Within HSE06 hybrid DFT, a hydrogen interstitial in tetragonal TbSF (P4/nmm) (remark: 4f levels left out) is found to have an ε(+/0) − E$_{v}$ of 2.15 eV and a donor ionization energy (+/0) of 0.02 eV.
Within r2SCAN meta-GGA, tetragonal Zr$_{2}$NiPt$_{9}$ (P4/mmm) is found to have an electric field gradient (EFG) V$_{zz}$ at zirconium nuclei of -0.69 ×10²¹ V/m², a quadrupole asymmetry parameter for zirconium of 0.11, a Zr NQCC (absolute value) of 2.96 MHz and a highest NQR transition frequency for Zr of 0.885 MHz.
Within r2SCAN meta-GGA, MgAs2P2 (P21/c) is found to have a conduction-band effective mass of 0.38 m0.
Within r2SCAN meta-GGA, tetragonal Sc$_{5}$IrPt$_{4}$ (P4/mmm) is found to have a net spin moment of 0.01 Bohr magnetons per atom.
Within RPA, hexagonal Ti$_{2}$CS (P6$_{3}$/mmc) (on the r2SCAN structure) is found to have a bulk modulus B$_{0}$ of 183 GPa. As measured, Ti2CS (P63/mmc) has a bulk modulus of 191 GPa (powder, 298 K, high-pressure XRD).
Within PET-OMAD-S (machine-learned potential), orthorhombic Cu$_{2}$ZnSnSe$_{2}$Te$_{2}$ (Fmm2) is found to have a wavenumber of the lowest-lying optical phonon at the Brillouin zone centre (negative if imaginary) of 50.70 cm^-1, a Tr(κ$_{L}$)/3 at 300 K of 5.910 W m⁻¹ K⁻¹ and an orientation-averaged phonon thermal conductivity at 300 K for isotopically pure material of 6.007 W m⁻¹ K⁻¹.
tetragonal YFeGe (I4/mmm) was studied in r2SCAN meta-GGA, where its magnetic moment at the Y site equals -0.21 μ_B, its magnetic moment at the Fe site equals 2.81 μ_B and its magnetic moment at the Ge site equals -0.03 μ_B.
monoclinic LuCuO$_{3}$ (P2$_{1}$/c) was studied in r2SCAN+U, where its formation energy from the elements equals -2.26 eV per atom.
Within r2SCAN+rVV10, a monoclinic Ni$_{3}$Sn$_{4}$(001)/cubic YP(100) junction is found to have a work of separation of 1.28 J m-2, a minimum atom–atom distance between film and substrate of 2.27 Å and an interfacial contact potential of 0.41 eV.
hexagonal Zn$_{2}$Mo$_{3}$O$_{8}$ (P6$_{3}$mc) (on the r2SCAN+U structure) was studied in CAM-B3LYP, where its theoretical direct band gap equals 6.06 eV. In experiments on it, the smallest direct gap is 1.9 eV (single crystal, photoelectrochemical photocurrent spectrum).
Within r2SCAN+U, Sr3LaCr2Mo2O12 (Pm) is found to have a conduction-band effective mass of 0.86 m0.
Within r2SCAN+rVV10, rhombohedral Rb$_{3}$Na$_{3}$CdI$_{8}$ (R$\bar{3}$m) is found to have an electric field gradient (EFG) V$_{zz}$ at rubidium nuclei of -3.12 ×10²¹ V/m², a quadrupole asymmetry parameter for rubidium of 0.00, a Rb NQCC (absolute value) of 10.1 MHz, a highest NQR transition frequency for Rb of 5.03 MHz, an electric field gradient (EFG) V$_{zz}$ at sodium nuclei of 0.17 ×10²¹ V/m² and a quadrupole asymmetry parameter for sodium of 0.33.
Within HSE06 hybrid DFT, orthorhombic BaPbGeO$_{4}$ (P2$_{1}$2$_{1}$2$_{1}$) is found to have a theoretical bandgap energy of 4.77 eV.
Within r2SCAN+U, cubic K$_{2}$LiVF$_{6}$ (Fm$\bar{3}$m) is found to have a theoretical direct band gap of 1.83 eV.
Ca2Pd6Ga (C2/m) was studied in r2SCAN meta-GGA, where its density of electronic states g(E) within roughly 0.2 eV on either side of the Fermi level equals 0.326 states/eV per atom.
tetragonal Cs$_{3}$WF$_{8}$ (I$\bar{4}$2m) was studied in r2SCAN+U, where its net spin moment equals 0.08 Bohr magnetons per atom.